| Crystal | Space group | System | Theory | Remark | Result | lab value |
|---|---|---|---|---|---|---|
| Cu2CrSe4 | I-42m | 300 K | r2SCAN+rVV10 | - | phonon frequency below which 50% of the heat is carried 43 1/cm; phonon frequency below which 90% of the heat is carried 98 1/cm | - |
| Y3IrZn2 | P4/mmm | - | BEEF-vdW | - | cell volume per atom 22.1 Å³/atom | - |
| AgZnInTe3 | Cm | 300 K | r2SCAN+rVV10 | - | cubic force at classical thermal amplitudes (% of harmonic) 23; four-phonon scattering as a percentage of all scattering of heat-carrying phonons 29; percentage contribution of tunneling to thermal conductivity 3 | - |
| Li2PdPtH6 | R-3 | - | HSE06 | - | calculated energy gap including spin-orbit interaction 0.00 eV | - |
| cryolite-type Na3ScCl6 | - | - | r²SCAN | - | electric field gradient V_zz at Sc -0.54 ×10²¹ V/m²; quadrupole asymmetry parameter for scandium 0.31; abs(C_Q) for Sc 2.86 MHz; max. NQR freq. (Sc) 0.606 MHz | - |
| Cu2MoBr6 | R-3 | 2D form, 1-layer-thick film | rVV10 | - | cleavage energy 0.34 J m⁻² | - |
| PaOsSn | P-62m | - | r²SCAN | - | ħω_p 1.87 eV; Fermi velocity v_F (rms) 2.88 ×10⁵ m/s; product of resistivity and mean free path 46.2 ×10⁻¹⁶ Ω m²; lowest plasma frequency ω_p 1.51 eV; largest principal plasma frequency 2.45 eV; ρλ product along the best axis 28.2 ×10⁻¹⁶ Ω m² | - |
| InGa2N3 | Cmc21 | interstitial N, in equilibrium with the phases into which the crystal would decompose | r2SCAN with HSE06 band edges | further charges may be stable | defect formation energy of the +2 charge state for E_F at the valence band edge 2.02 eV; defect formation energy of the +1 charge state for E_F at the valence band edge 2.45 eV; defect formation energy of the 0 charge state for E_F at the valence band edge 4.17 eV; defect formation energy of the -1 charge state for E_F at the valence band edge 6.70 eV | - |
| K3NaU3S8 | R-3m | - | r2SCAN+rVV10 | - | absolute value of the spin moment μ_S at the U site (SOC included) 1.78 Bohr magnetons; net spin moment with SOC 5.67 μB per formula unit | - |
| Sc3AuC | I4/mcm | - | r²SCAN | - | real permittivity ε′ at 633 nm 8.8; imaginary part of the dielectric function at 633 nm 11 | - |
| CaBeOsO5 | C2/c | - | r²SCAN | - | abs(C_Q) for Be 0.222 MHz; max. NQR freq. (Be) 0.121 MHz | - |
| orthorhombic Sr2Si | - | electrons in the conduction band | r2SCAN + SOC | The undoped crystal's own electrons and holes change the coefficient by 10 μV/K or more up to 10¹⁹ per cm³ at 900 K, and the second set's often at heavier doping and lower temperature too. Those values hang on the gap, and on giving electrons and holes the same relaxation time. r2SCAN usually makes a gap too narrow | 300 K Seebeck coefficient when doped to 1e+18 carriers per cubic centimeter -351 μV/K; 300 K Seebeck coefficient when doped to 1e+19 carriers per cubic centimeter -168 μV/K; 300 K Seebeck coefficient when doped to 1e+20 carriers per cubic centimeter -50 μV/K | - |
| wurtzite ZnO | - | substitutional chlorine on the oxygen site | HSE06 | - | total magnetic moment in charge state +1 0 Bohr magnetons | - |
| Mn8Si2B3 | Pmmn | - | r²SCAN | - | cell volume per atom 10.8 Å³/atom | - |
| CuAl | P2_1/m | - | r²SCAN | - | perceptual lightness L* 84; a* coordinate in CIELAB color space 0.00; b* -3; C* 3 | - |
| TmIr3B2 | P6/mmm | - | r²SCAN | - | ħω_p 4.30 eV; Fermi velocity v_F (rms) 5.84 ×10⁵ m/s; product of resistivity and mean free path 16.6 ×10⁻¹⁶ Ω m²; lowest plasma frequency ω_p 3.29 eV; largest principal plasma frequency 5.82 eV; ρλ product along the best axis 9.70 ×10⁻¹⁶ Ω m² | - |
| Li6FeCl8 | I4/mmm | - | r2SCAN+U | - | Néel point 1.1 K; mean-field transition temperature T_MF 2.5 K; Weiss temperature -6.3 K | - |
| TaS2 | P6_3mc | - | r2SCAN+rVV10 | - | barrier height for layer gliding 1.48 meV/Å²; interlayer sliding barrier (at the harder gap if there are two) 1.48 meV/Å² | - |
| Na2Ga2SeTe3 | Fmm2 | +2.4% (010) biaxial strain, out-of-plane dimension fixed | PBEsol | - | mean nearest-neighbour distance 2.771 angstrom; distance from gallium to the closest atom in its first coordination shell 2.461 angstrom; longest center-to-vertex distance in the Ga coordination polyhedron 2.663 angstrom | - |
| NaLi2LaAs2 | P-3m1 | - | r²SCAN | - | electron DOS effective mass 1.4 m_e; effective density of states in the conduction band at 300 K 4e+19 per cm³; spacing of the two lowest CBs 1.21 eV; effective hole mass 0.52 m_e; density of states effective mass of holes 0.98 m_e; effective density of states in the valence band at 300 K 2.5e+19 per cm³ | - |
| MgNbCo2 | Fm-3m | - | PBEsol | - | near-Fermi-level density of states (DOS, window half-width ≈ 0.4 eV) 0.698 states/eV per atom; spin polarization near the Fermi level 32.84 %; largest single-site spin moment (m_max) 0.583 Bohr magnetons | - |
| MnCr2GeSe6 | R3 | - | PBEsol | - | cell volume per atom 19.9 Å³/atom | - |
| Co3Zn | P-6m2 | substitutional nickel on the cobalt site (next to 12 Co), 16.7% Ni-doped | PBEsol | - | near-Fermi-level density of states (DOS, window half-width ≈ 0.4 eV) 1.008 states/eV per atom; spin polarization near the Fermi level -46.91 %; total magnetization of the cell 7.734 Bohr magnetons; largest single-site spin moment (m_max) 1.558 Bohr magnetons | - |
| Ti3MnPt12 | Im-3m | - | MACE-MPA-0 (machine-learned potential) | - | formation enthalpy -0.77 eV/atom | - |
| AlSnF5 | P2_1/c | - | r²SCAN | - | formation enthalpy -3.22 eV/atom | - |
| ZnTe | P6_422 | - | HSE06 | - | cell volume per atom 26.1 Å³/atom | ZnTe (F-43m): volume = 28.08 Å³/atom (diffraction) |
| Gd3CuGeS7 | P63 | at 600 K | r²SCAN | - | lattice thermal conductivity (κ_l) along [100] 1.1 W/(m K); κ_lat (b axis) 1.1 W/(m K); κ_ph ∥ c 1.1 W/(m K) | - |
| Hf2NiPdCu2Ga2 | P-4m2 | - | r²SCAN | - | closest Hf–Cu contact distance 2.63 angstrom; closest Hf–Ni contact distance 2.63 angstrom; closest Cu–Ga contact distance 2.64 angstrom; closest Ni–Ga contact distance 2.64 angstrom; closest Pd–Ga contact distance 2.71 angstrom | - |
| K2NpSnS4 | P2/m | - | r2SCAN+rVV10 | - | electron DOS effective mass 12 m_e; effective density of states in the conduction band at 300 K 1e+21 per cm³; gap to the next-higher conduction band in the same spin channel 0.00 eV; effective hole mass 0.82 m_e; density of states effective mass of holes 1.1 m_e; effective density of states in the valence band at 300 K 3e+19 per cm³ | - |
| Y(SeO4)Cl | C2/m | - | r²SCAN | - | m_e*[010] 0.67 m_e; effective mass of electrons at an angle of 7° to the crystallographic c axis 3.8 m_e; effective mass of electrons at an angle of 7° to the normal of the (100) plane 5.0 m_e | - |
| BaTaO3 | Pm-3m | - | r²SCAN | - | unscreened Drude plasma frequency ħω_p 4.84 eV; lowest plasmon frequency 2.04 eV; spectral width of the transmission window above the plasmon 0.06 eV; quasi-static Q_LSPR (−ε_1/ε_2) at 633 nm 1.7; α_s (opaque sample) 39 %; visible light transmittance of a 10 nm film 85 % | - |
| GeSnTe (Ge fraction 0.756) | Fm-3m | random substitutional alloy | r2SCAN+rVV10 | The cell didn't keep the structure that is given, since the atoms of one kind of site moved 0.16 Å together, so its values are those of a distorted form | ΔE_mix -4.0 meV per atom; regular-solution interaction parameter -0.043 eV per shared site; calculated density 6.17 g/cm^3; deviation from Vegard's law, (V − V_Vegard)/V_Vegard 3.6 % | - |